DFT results

crystal & space group & system & functional & remark & result & measured \\
\hline
Zr$_{2}$PdSb$_{3}$ & No. 115 & - & r2SCAN meta-GGA & - & phonon-limited resistivity at 300 K along the most conductive direction (r2SCAN) 28.68 μΩ-cm; resistivity ratio of the least conductive to the most conductive direction at the r2SCAN level 7.87; phonon contribution to the resistivity at 77 K (Ziman formula, r2SCAN meta-GGA) 7.62 μΩ-cm; temperature coefficient of the phonon-limited resistivity at 300 K in r2SCAN 0.35 % per K; Drude relaxation time at 300 K (r2SCAN) 8.3 fs; intraband plasma energy at the r2SCAN level 3.81 eV & - \\
sodium tantalum oxide & No. 161 & - & r2SCAN+rVV10 & - & electron effective mass for density of states calculations 2.024 m0; smallest principal value of the conduction-band effective mass tensor 0.59 m0; electron effective mass in the heaviest direction 0.69 m0; splitting between the lowest and next conduction bands at the conduction band minimum 0.00 eV; hole density-of-states effective mass 16.602 m0; minimum eigenvalue of the hole effective-mass tensor 3.788 m0 & - \\
Li$_{3}$AgCr$_{2}$O$_{8}$ & No. 81 & - & HSE06 hybrid DFT & - & calculated band gap 3.24 eV & - \\
MgZnGa & No. 62 & - & r2SCAN meta-GGA & - & ρ 5.06 g/cm3; cohesive energy (E$_{coh}$) 2.14 eV/atom; density of states at the Fermi energy 0.245 per eV per atom & - \\
LiNiZnSb & No. 216 & - & r2SCAN meta-GGA & - & ρ 7.20 g/cm3; cohesive energy (E$_{coh}$) 2.80 eV/atom; density of states at the Fermi energy 0.25 per eV per atom & - \\
Ba$_{3}$Al$_{2}$Si$_{2}$ (100) & No. 71 & 4.3 Å slab & DFT (PBE) & doubtful: it includes the strain energy of another functional's geometry & surface energy γ 0.63 J m-2 & - \\
InGa$_{4}$N$_{5}$ & No. 160 & neutral indium antisite on the gallium site (In$_\text{Ga}$) (site 3 of 4), 30-atom supercell, referenced to the pure elements & MACE-MPA-0 (machine-learned potential) & - & formation enthalpy 1.27 eV & - \\
CsZnPS4 & I-4 & - & DFT (PBEsol) & doubtful: the cell is unstable against strain in DFT & elastic constant C$_{11}$ 49.85 GPa; elastic constant C$_{12}$ 21.33 GPa; elastic constant C$_{13}$ 23.74 GPa; elastic constant C$_{33}$ 25.67 GPa; elastic constant C$_{44}$ -114.3 GPa & - \\
PbPSe$_{3}$ & No. 14 & - & DFT (PBEsol) & - & m$_{h}$* (harmonic average over directions) 0.820 m0 & - \\
potassium tetrafluoropalladate(II) & No. 12 & - & HSE06 hybrid DFT & - & calculated smallest direct gap 4.44 eV & - \\
BST50 & No. 38 & - & r2SCAN meta-GGA & - & softest optical mode frequency at q = 0 (negative if unstable) -60.49 1/cm; average high-frequency dielectric constant 5.415; orientationally averaged refractive index in the long-wavelength limit 2.327 & Ba0.5Sr0.5TiO3 (alloy, Pm-3m): electronic permittivity 5.43 (298 K, square of refractive index, film deposited at 25% OMR, refractive index squared); Ba0.5Sr0.5TiO3 (alloy, cubic perovskite, Pm-3m): refractive index 2.19 (at 850 nm, 298 K, average over 800-900 nm, polycrystalline PLD film on quartz, transmittance) \\
Nb$_{3}$Te$_{4}$ & No. 176 & - & a learned potential, quasi-harmonic to first order, on a structure that the potential relaxed and DFT didn't & - & average linear thermal expansion coefficient at 300 K (machine-learning potential) 9.4 ×10⁻⁶ K⁻¹; mean linear thermal expansion coefficient from 300 to 1000 K predicted by a machine-learning potential 9.7 ×10⁻⁶ K⁻¹; Grüneisen parameter γ at 300 K (MLIP) 1.23; α$_{V}$ K$_{T}$ (300 K, ML potential) 1.90 MPa/K; a-axis CTE at 300 K (MLIP) 8.3 ×10⁻⁶ K⁻¹; b-axis CTE at 300 K (ML potential) 8.3 ×10⁻⁶ K⁻¹ & - \\
Cs$_{2}$CoS$_{2}$ & No. 72 & - & r2SCAN meta-GGA & - & enthalpy of formation -1.05 eV/atom & - \\
hafnium diselenide & No. 164 & - & DFT (PBE) & - & enthalpy of formation -1.34 eV/atom & - \\
GaAl$_{2}$N$_{3}$ & No. 156 & biaxially strained by -2% in the (0001) plane & GW (G₀W₀@PBE) & - & calculated E$_{g}$^dir 4.521 eV & GaAl2N3 (alloy, P63mc): band gap 4.87 eV (film, optical transmittance and reflectance) \\
B1 table salt & - & - & r2SCAN0 & - & magnetic moment per atom 0.00 Bohr magnetons per atom & - \\
TiTaWAl$_{5}$ & No. 123 & - & PET-OMAD-S (machine-learned potential) & - & softest optical mode frequency at q = 0 (negative if unstable) 117.3 1/cm & - \\
Zr$_{4}$Ni$_{3}$Rh & No. 38 & - & r2SCAN meta-GGA & - & enthalpy of formation -0.55 eV/atom & - \\
Cs$_{4}$Au$_{2}$BiP & No. 38 & - & r2SCAN+rVV10 & - & calculated band gap 1.13 eV & - \\
AuGa$_{2}$ & No. 225 & uniaxial strain ∥ [001]: -1.5% & DFT (PBE) & - & DOS near E$_{F}$ (about ±0.2 eV) 0.328 states/eV per atom; ⟨v$_{F}$⟩ 11.09 10⁵ m/s; strain energy E$_{s}$ 0.486 meV atom⁻¹; uniaxial stress (tension positive) -0.556 GPa & - \\
KO & P-62m & - & DFT (PBE) & - & ρ 2.42 g/cm3; signed distance to the hull of all other phases (positive above) 24 meV atom⁻¹; cohesive energy (E$_{coh}$) 3.02 eV/atom & KO (Cmce): density 2.4 g/cm³ \\
Ti2FeNi2Sn2 & I-42d & - & DFT (PBE) & - & magnetic moment per atom 0.00 Bohr magnetons per atom & - \\
P2S8 & P1 & - & r2SCAN meta-GGA & - & enthalpy of formation -0.07 eV/atom & - \\
Li$_{8}$TeO$_{3}$ & No. 221 & - & r2SCAN meta-GGA & - & mean atomic volume 11.6 Å3/atom & - \\